Simulation summary

crystal  space group  case  theory  remark  V/N [Å³/atom]  observed
NiIn$_{2}$SnO$_{6}$  R3  -  r2SCAN+U  -  11.9  -
Au$_{7}$In$_{2}$Ga$_{2}$  C2/m  P = 5 GPa  PBEsol  -  18.5  -
SrBi$_{2}$O$_{6}$  P$\bar{3}$1m  -  r2SCAN  -  16.1  volume 15.77 Å³/atom (diffraction)
Mn$_{5}$FeGe$_{3}$  P6$_{3}$/mcm  -  r2SCAN  -  13.8  -
CuBe$_{4}$O$_{5}$  P4$_{2}$/mmc  -  r2SCAN+U  -  7.6  -
NaP  P212121  -  r2SCAN  -  21.3  volume 21.60 Å³/atom (diffraction)
C7H9ClN4O2  P-1  -  r2SCAN+rVV10  -  9.3  volume 9.88 Å³/atom (120 K, diffraction)
Bi$_{14}$O$_{16}$(SO$_{2}$)(SO$_{4}$)$_{4}$  C2  -  r2SCAN+rVV10  -  14.8  -
Ni$_{3}$Ag  Pm$\bar{3}$m  -  r2SCAN  -  12.2  -
ScW$_{2}$Fe$_{9}$  R$\bar{3}$m  -  r2SCAN  -  13.2  -
NiRhAl$_{2}$  P4/mmm  -  r2SCAN  -  12.5  -
davemaoite (CaSiO$_{3}$)  Pm$\bar{3}$m  -  r2SCAN  -  9.1  CaSiO3 (P-1): volume 12.18 Å³/atom (diffraction)
PbSbF$_{7}$  P2$_{1}$  -  r2SCAN  -  15.4  -
MnPd$_{3}$Au$_{4}$  Immm  -  PBEsol  -  15.6  -
SrAg$_{3}$Al$_{2}$  P6/mmm  -  r2SCAN+SOC  -  20.6  -
Tl2MnBr4Cl  P4/mmm  -  r2SCAN+U+rVV10  -  31.1  -
NaTiGe(PO$_{4}$)$_{3}$  R$\bar{3}$  -  r2SCAN  -  12.0  -
PtCoZnGa  F-43m  -  PBEsol  not the ground state  12.9  -
La3CoGe2  Pnma  -  r2SCAN  -  26.2  -
HgBe$_{3}$Br$_{8}$  Cc  -  r2SCAN  -  58.5  -
Ta$_{3}$W$_{2}$CN$_{4}$  P3m1  -  HSE06  -  10.5  -
Pb$_{3}$Zn$_{2}$STe$_{4}$  R3m  P = 3 GPa  PBEsol  -  25.9  -
ordered Mg$_{0.5}$Zn$_{0.5}$O  R3m  P = 4 GPa  PBEsol  -  11.5  -
NaBa$_{3}$BiO$_{6}$  R$\bar{3}$c  -  r2SCAN  -  17.3  -
Nd3GaTe2  C2/m  -  HSE06  -  31.0  -
LiCaAlH6  P-31c  -  r2SCAN  -  10.3  -
CaLaGa$_{4}$  F$\bar{4}$3m  -  r2SCAN+SOC  -  21.0  -
SiAsS  P$\bar{1}$  -  rev-vdW-DF2  -  23.1  -
HfRhPdAl  F$\bar{4}$3m  -  r2SCAN  -  15.8  -
Ag2PdO2  Immm  -  r2SCAN  -  13.6  volume 13.56 Å³/atom (diffraction)
La4IrPt  C2/c  -  r2SCAN  -  32.0  -
Fe3B  Pnma  +2% biaxial strain in the (010) plane  PBEsol  -  9.5  -